First-principles data

Crystal  Symmetry  System  Functional  Remark  Cell volume per atom [Å³ per atom]  experiment
orthorhombic TaMo₅  Cmmm  -  r2SCAN+D3(BJ)-ATM  -  15.9  -
monoclinic Ge₂H₂Cl₄  P2₁/c  -  rVV10  -  22.7  -
rhombohedral Ca₂CoPt₃  R3̄m  -  MACE-MPA-0 (machine-learned potential)  not the ground state  18.2  -
tetragonal AuAlTe₂  I4̄2d  -  PET-MAD-S 1.6+D3(BJ) (machine-learned potential)  -  29.5  -
tetragonal GeV₂S₅  P4̄m2  -  r2SCAN+rVV10  -  18.8  -
HfZrO4  I-4m2  -  PBEsol  -  14.0  -
tetragonal Cs₂KCr₂Br₇  I4/mmm  -  r2SCAN+U+rVV10  -  32.2  -
orthorhombic YNiAlSi  Cmcm  -  r²SCAN  -  17.1  -
BaAu2ZnGa  I-4m2  -  PBEsol  -  22.3  -
Ag2GeTeS2  Cmc21  -  r²SCAN  -  25.2  -
RuAgCu2  P2/m  -  PET-OMat-S (machine-learned potential)  -  13.9  -
AmI2·2H2O  C2/c  -  r²SCAN  -  17.7  -
Rb2Ce3S6  C2/m  -  r2SCAN+rVV10  -  31.4  -
rhombohedral Ca₃Ir₇B₂  R3̄m  -  r²SCAN  -  15.7  -
orthorhombic BaSrPdAu  Amm2  -  r²SCAN  -  30.3  -
rhombohedral Ni₃PdGa₃Al  R3  -  r²SCAN  -  12.8  -
Zr4MoN4  I4/m  +0.75% biaxial strain in the (001) plane  PET-MAD-S 1.6 (machine-learned potential)  -  13.0  -
cubic Y₃GaN  Pm3̄m  -  r²SCAN  -  21.2  -
tetragonal Mg₃Pt₂Ag  P4/mmm  -  r²SCAN  -  16.3  -
L10 PdPt  -  -  r2SCAN+rVV10  -  14.9  -
tetragonal BaIr₂Zn₂B  P4/mmm  -  r²SCAN  -  17.6  -
hexagonal TlMo₃S₃  P6₃/m  -  r²SCAN  -  21.3  -
tetragonal Ta₂Co₃IrGa₂  P4̄m2  -  r²SCAN  -  13.7  -
Hg4SSeTe2  I-4  +2.4% biaxial strain in the (100) plane  PBEsol  -  31.0  -
orthorhombic Fe₂ZrIn  Pmma  -  r²SCAN  -  17.0  -
rhombohedral Cs₆HgCl₈  R3̄  -  r2SCAN+rVV10  -  36.3  -
tetragonal Ca₂Ge₇O₁₆  P4̄b2  -  r²SCAN  -  12.0  volume = 11.92 Å³/atom (295 K, diffraction)
tetragonal BaMnNi₃ZnInGeAs  P4/nmm  -  r²SCAN  -  18.1  -
rhombohedral Sr₂Ca₃O₅  R3̄m  -  r²SCAN  -  15.1  -
orthorhombic CaTm₂S₄  Pnma  -  r²SCAN  -  22.9  -
triclinic C₁₈H₁₅NO₆  P1̄  -  r2SCAN+rVV10  -  9.1  -
orthorhombic Zr₄RhPt  Cmmm  -  r²SCAN  -  19.6  -